| compound | symmetry | method | volume [Å³/atom] | experiment |
|---|---|---|---|---|
| YTlSe2 | R-3m | PBEsol | 27.8 | - |
| Cs2K4Fe2O5 | C2/m | r2SCAN | 21.1 | volume 21.66 Å³/atom (diffraction) |
| YSbO3 | R-3 | r²SCAN+U | 19.0 | - |
| SrTeS2 | P-421m | r²SCAN+rVV10 | 24.5 | - |
| strontium selenogallate | Cccm | r²SCAN+rVV10 | 26.6 | - |
| tetragonal BaC2 | I4/mmm | r²SCANh | 23.1 | - |
| RbMnFeS3 | C222_1 | r2SCAN | 25.0 | - |
| NbW2 | I4/mmm | r2SCAN | 16.5 | - |
| La2NSeF | Cmme | r2SCAN | 21.5 | - |
| CdInGaTe4 | I-4 | HSE06 | 35.1 | - |
| CsCaAs | P4/nmm | PBE | 37.8 | - |
| LiNiN | P4/mmm | r²SCAN+rVV10 | 10.7 | - |